MoB (I41/amd): calculated and measured properties

Heat capacity at 300 K. Experiment gives 39.4 J/(mol K) (heat capacity, polycrystal, 298.16 K, drop calorimetry). Calculations give 37.4 J/(K mol MoB) with PBEsol, 37.6 J/(K mol MoB) with r2SCAN, quasi-harmonic to first order, at constant pressure, with the electrons' part, if any, 37.6 J/(K mol MoB) with PET-OMAD-S (machine-learned potential) and 37.6 J/(K mol MoB) with r²SCAN.

Bulk modulus. Measurements give 311 GPa (powder, angle-dispersive X-ray diffraction in a diamond anvil cell). Calculations give 329.4 GPa with PBEsol, 282.8 GPa with PET-OMAD-S (machine-learned potential), 311 GPa with PBE, 294.5 GPa with PET-OMat-S (machine-learned potential) and 326 GPa with r²SCAN.

Lattice constant c. In the lab it is 16.97 Å (α, MoB type), 16.95 Å (tetragonal) and 17 Å (Bg). Calculations give 16.97 Å with r²SCAN, 16.9 Å with PBEsol, 17 Å with PBE and 16.82 Å with LDA.

Entropy at 300 K. In the lab it is 25.3 J/(mol K) (standard entropy, tetragonal, 298 K). Calculations give 35.42 J/(K mol MoB) with PET-OMAD-S (machine-learned potential) and 33.92 J/(K mol MoB) with PBEsol.

Band gap. Measurements give 0 eV (α, metallic, no gap). Calculations give 0.00 eV with TM, 0.00 eV with revTPSS, 0.00 eV with vdW-DF3-opt1, 0.00 eV with LDA, 0.00 eV with mBEEF, 0.00 eV with MS2, 0.00 eV with HISS, 0.00 eV with vdW-DF2, 0.00 eV with PBE, 0.00 eV with AM05, 0.00 eV with r²SCAN, 0.00 eV with HSE06, 0.00 eV with PBEsol and 0.00 eV with r2SCAN+SOC.

Resistivity at 300 K. Measurements give 45 μΩ cm (α, tetragonal). Calculations give 13.16 μΩ cm with PBEsol and 13.34 μΩ cm with r²SCAN.